First-principles data

| Compound | Space group | System | Method | Result | experiment |
|---|---|---|---|---|---|
| Ag4SnBr6 | Cm | - | r2SCAN+rVV10 | calculated E_g (direct) 1.41 eV; calculated E_g (with SOC) 1.17 eV | - |
| C24H22Br6N4O2Pt | P-1 | - | HSE06 | calculated E_g (direct) 2.99 eV; calculated E_g (with SOC) 2.92 eV; calculated spin-orbit-corrected direct band-gap energy 2.95 eV | - |
| Tl2Hg3Se4 | C2/c | on the r2SCAN+rVV10 structure | HSE06 | calculated E_g (direct) 1.91 eV | optical gap = 1.57 eV (at an unstated temperature) |
| FeSnF4 | C2/c | - | HSE06 | calculated E_g (direct) 2.43 eV; calculated E_g (with SOC) 2.41 eV | - |
| GaCrGeO6 | P4_2nm | - | HSE06 | calculated E_g (direct) 1.15 eV | - |
| Pb2NbO2(SeO3)2Cl | P2_1 | - | r2SCAN+rVV10, corrected for spin-orbit coupling | calculated E_g (direct) 2.85 eV | - |
| CuPdF5 | C2/c | - | HSE06 | calculated E_g (direct) 1.52 eV | - |
| BiGaO3 | R3c | - | HSE06 | calculated E_g (direct) 4.46 eV | - |
| KPbNiF6 | P312 | - | HSE06 | calculated E_g (direct) 1.57 eV; calculated E_g (with SOC) 1.17 eV | - |
| C12H19N3O3 | P2_1 | - | HSE06 | calculated E_g (direct) 5.43 eV; calculated E_g (with SOC) 5.34 eV | - |
| bismuth tungstate (Bi2WO6) | Pca2_1 | on the r2SCAN structure | G0W0 from PBE | calculated E_g (direct) 3.58 eV | - |
| BaCaMgSb2 | Cmc2_1 | - | HSE06 | calculated E_g (direct) 1.05 eV; calculated E_g (with SOC) 0.64 eV; calculated spin-orbit-corrected direct band-gap energy 0.96 eV | - |
| CuMnWO6 | P42nm | - | HSE06 | calculated E_g (direct) 1.91 eV; calculated E_g (with SOC) 1.51 eV | - |
| TiPN3 | Amm2 | - | HSE06 | calculated E_g (direct) 1.74 eV; calculated E_g (with SOC) 1.73 eV | - |
| Li6HO(PO4) | F-43m | - | HSE06 | calculated E_g (direct) 5.95 eV; calculated E_g (with SOC) 5.78 eV | - |
| Ag6ClF5 | C2/m | - | HSE06 | calculated E_g (direct) 1.47 eV; calculated E_g (with SOC) 1.31 eV; calculated spin-orbit-corrected direct band-gap energy 1.43 eV | - |